Simulation summary

The (100) surface of Na2CdTiO4 (I-4) (5.1 Å film) was studied in r²SCAN, where its valence band maximum below the vacuum level equals 5.25 eV.
Within HSE06, a (110)-oriented luzonite-type InGa3P4 surface (terminated by P over 2 Ga, from the bulk band edges) is found to have a valence band maximum below the vacuum level of 5.78 eV.
a (110)-oriented orthorhombic MgZnO2 surface (Pna2_1) (terminated by ZnO over ZnO, from the bulk band edges) was studied in r²SCAN, where its valence band maximum below the vacuum level equals 6.78 eV.
The (11-20) surface of Mg2Cd3S5 (R-3m) (7.5 Å film) was studied in HISS, where its valence band maximum below the vacuum level equals 6.06 eV.
In experiments on ZnS (phase not stated), the surface ionisation energy is 7.5 eV (photothreshold). Within r²SCAN, the (10-14) surface of 15R-ZnS (R3m) (ending in Zn over S, from the bulk band edges) is found to have a valence band maximum below the vacuum level of 6.19 eV.
Within HSE06, the (210) surface of rock-salt LaN (Fm-3m) (ending in LaN over LaN, from the bulk band edges) is found to have a valence band maximum below the vacuum level of 3.05 eV.
Within HSE06, a (11-20)-oriented rhombohedral CsLi2BiBr6 surface (R-3) (6.9-Å-thick slab) is found to have a valence band maximum below the vacuum level of 7.34 eV.
Within r²SCAN, a (010)-oriented monoclinic AgZnGaS3 surface (Cm) is found to have a valence band maximum below the vacuum level of 6.11 eV.
Within r²SCAN, a (100)-oriented monoclinic Al5P2As3 surface (C2) (4.4-Å-thick slab) is found to have a valence band maximum below the vacuum level of 4.95 eV.
Within r²SCAN, a (11-1)-oriented monoclinic VO2 surface (P2_1/c) is found to have a valence band maximum below the vacuum level of 5.55 eV.
Within HSE06, a (010)-oriented M'-YTaO4 surface (terminated by 2 O over Y, from the bulk band edges) is found to have a valence band maximum below the vacuum level of 8.67 eV.
Within r²SCAN+rVV10, a (100)-oriented monoclinic CuPSe2 surface (C2/c) is found to have a valence band maximum below the vacuum level of 5.12 eV.
Within r²SCAN, the (100) surface of RuSbS (P21/c) (ending in S over Ru, from the bulk band edges) is found to have a valence band maximum below the vacuum level of 5.17 eV.
Within r²SCAN, a (001)-oriented orthorhombic CaC2O4 surface (Pmna) (terminated by CaO over 2 O, from the bulk band edges) is found to have a valence band maximum below the vacuum level of 5.65 eV.
a (101)-oriented orthorhombic Sr4AlRuO8 surface (Cmmm) (terminated by Sr4AlRuO8 over Sr4AlRuO8, from the bulk band edges) was studied in HSE06, where its valence band maximum below the vacuum level equals 5.17 eV.
a (11-21)-oriented trigonal Sr3ZnNb2O9 surface (P-3m1) (terminated by O (out of NbO2) over NbO (out of NbO2) and SrO, from the bulk band edges) was studied in r²SCAN, where its valence band maximum below the vacuum level equals 6.31 eV.
Within HISS, a (100)-oriented orthorhombic In2PAs surface (Pmn2_1) (10.6-Å-thick slab) is found to have a valence band maximum below the vacuum level of 5.67 eV.
Measurements on the (110) surface of TiO2 (P42/mnm) find a surface ionisation energy of 8.2 eV ((110) face). Within PBEsol, a (110)-oriented rutile TiO2 surface (P4_2/mnm) (9.8-Å-thick slab) is found to have a valence band maximum below the vacuum level of 7.44 eV.
Within HSE06, a (110)-oriented orthorhombic Ag3AsS4 surface (Pmn2_1) (terminated by Ag over S, from the bulk band edges) is found to have a valence band maximum below the vacuum level of 6.08 eV.
a (10-10)-oriented rhombohedral CaLa2ZrO6 surface (R-3) (6.9-Å-thick slab) was studied in PBEsol, where its valence band maximum below the vacuum level equals 5.04 eV.
a (100)-oriented monoclinic GaNbO4 surface (C2/m) (terminated by O over Nb, from the bulk band edges) was studied in HSE06, where its valence band maximum below the vacuum level equals 10.98 eV.
a (11-20)-oriented rhombohedral Ni2InSbO6 surface (R3) (terminated by O over O, O and Ni2InSb, from the bulk band edges) was studied in HSE06, where its valence band maximum below the vacuum level equals 8.07 eV.
a (110)-oriented monoclinic Li5TaO5 surface (C2/m) (terminated by a half-occupied layer of O over Li, from the bulk band edges) was studied in HSE06, where its valence band maximum below the vacuum level equals 6.74 eV.
a (100)-oriented triclinic CaSi2O5 surface (terminated by O over Si, O and O, from the bulk band edges) was studied in HSE06, where its valence band maximum below the vacuum level equals 8.12 eV.
a (100)-oriented monoclinic BaHfWN4 surface (P2_1/m) (10.8-Å-thick slab) was studied in r²SCAN, where its valence band maximum below the vacuum level equals 4.87 eV.
Within r²SCAN, a (010)-oriented orthorhombic ZnAlON surface (Pca2_1) is found to have a valence band maximum below the vacuum level of 5.77 eV.
a (11-20)-oriented trigonal Cd2TeSe surface (P3m1) (terminated by Cd2TeSe over Cd2TeSe, from the bulk band edges) was studied in r²SCAN+rVV10, where its valence band maximum below the vacuum level equals 5.46 eV.
Within TM, the (110) surface of CsNa2Bi (Fm-3m) (11.5 Å film) is found to have a valence band maximum below the vacuum level of 2.34 eV.
a (001)-oriented trirutile-type MgBi2O6 surface (9.8-Å-thick slab) was studied in PBEsol, where its valence band maximum below the vacuum level equals 6.82 eV.
The (102) surface of Cu2InBSe4 (I-4) (ending in half a plane of Se over Se and Cu2InBSe2, from the bulk band edges) was studied in r²SCAN, where its valence band maximum below the vacuum level equals 5.20 eV.
a (010)-oriented monoclinic Ag2ZnIn2S5 surface (Cm) (7.9-Å-thick slab) was studied in optPBE-vdW, where its valence band maximum below the vacuum level equals 5.79 eV.
The (10-11) surface of Sr4RhO6 (R-3c) (ending in Sr over 2 O, from the bulk band edges) was studied in HSE06, where its valence band maximum below the vacuum level equals 4.72 eV.